Calculated properties

LiGaSi5As6 in P31m; HSE; theoretical VBM–CBM gap: 1.28 eV
RbLaIn2Br6 in R3; r²SCAN+rVV10 shifted to the HSE06 gap; refractive index n (λ → ∞): 1.93; high-frequency dielectric constant: 3.72; real refractive index (589 nm): 2.00; optical anisotropy Δn in the long-wavelength limit: 0.029; birefringence Δn at 589 nm: 0.034; Abbe coefficient: 18
Fe4C13O12S4 in P-1; r²SCAN+rVV10; magnetization M: 0.00 μB per atom
In5AlP4Sb2 in P3m1, uniaxial strain ε = -0.75% along [1-100]; r²SCAN; average volume per atom: 27.7 A^3/atom
AgIn5S8 in P-42m, at T = 300 K; r²SCAN+rVV10; median group velocity of heat-carrying phonons along the direction of lowest thermal conductivity: 1.4 km s⁻¹; median heat-carrier lifetime in the least thermally conductive direction: 52 ps
CsLaTeSe in R3m; PET-MAD-S 1.6 (machine-learned potential); shear modulus (VRH average): 16.39 GPa; VRH Young's modulus: 41.24 GPa; C11: 51.06 GPa; C12: 17.96 GPa; C13: 16.57 GPa; C33: 51.30 GPa
LuInN2 in I41/amd; r²SCAN; wavenumber of the lowest-lying optical phonon at the Brillouin zone centre (negative if imaginary): 117.7 1/cm; Tr(κL)/3 at room temperature: 12.71 W/(m K); lattice thermal conductivity κ⊥ (normal to c) at room temperature: 12.18 W/(m K); lattice thermal conductivity κL along c at room temperature: 13.77 W/(m K); mean phonon thermal conductivity κph at room temperature, excluding phonon-isotope scattering: 12.72 W/(m K)
Ca4GeSe5 in I4; PET-OMAD-S (machine-learned potential); wavenumber of the lowest-lying optical phonon at the Brillouin zone centre (negative if imaginary): 72.72 1/cm; Tr(κL)/3 at room temperature: 3.177 W/(m K); lattice thermal conductivity κ⊥ (normal to c) at room temperature: 3.058 W/(m K); lattice thermal conductivity κL along c at room temperature: 3.415 W/(m K); mean phonon thermal conductivity κph at room temperature, excluding phonon-isotope scattering: 3.232 W/(m K)
ordered In0.5Al0.5Sb in R3m, aluminum self-interstitial, optimal growth conditions for forming the defect; r²SCAN+rVV10 with HSE06 band edges (remark: further charges may be stable); defect formation energy at the valence band maximum (q = +3): 1.95 eV; defect formation energy at the valence band maximum (q = +2): 1.69 eV; defect formation energy at the valence band maximum (q = 0): 3.21 eV
CaPd9In2 in P4/mmm; r²SCAN; rigidity modulus: 37.7 GPa; elastic modulus: 104 GPa; Poisson ratio: 0.37; mass per unit volume: 10.4 g/cc; inverse volume compressibility: 138 GPa; universal elastic anisotropy (AU): 2.3
CrMnCoSi in F-43m; r²SCAN; formation enthalpy: -0.34 eV atom⁻¹
C4H2O4N2 in P21/c; HSE; theoretical VBM–CBM gap: 3.78 eV
kyawthuite (BiSbO4) in C2/c, Si on Sb's site, in the growth that favours it most; r²SCAN with HSE06 band edges; defect formation energy at the valence band maximum (q = 0): 3.32 eV; defect formation energy at the valence band maximum (q = -1): 4.57 eV
rock-salt terbium monoselenide; r²SCAN; average volume per atom: 23.9 A^3/atom; vs lab value: volume 23.65 Å³/atom (diffraction)
TiSn4S5Se5 in Cm, 2D sheet, 2 layers thick; LDA; cleavage energy: 0.22 J/m2
Ni4GaGe3 in P21/m; r²SCAN; mass per unit volume: 8.20 g/cc; decomposition energy ΔEd (compound minus competing phases): 16 meV atom⁻¹; atomisation energy per atom: 4.42 eV atom⁻¹; DOS at the Fermi level: 0.27 per eV per atom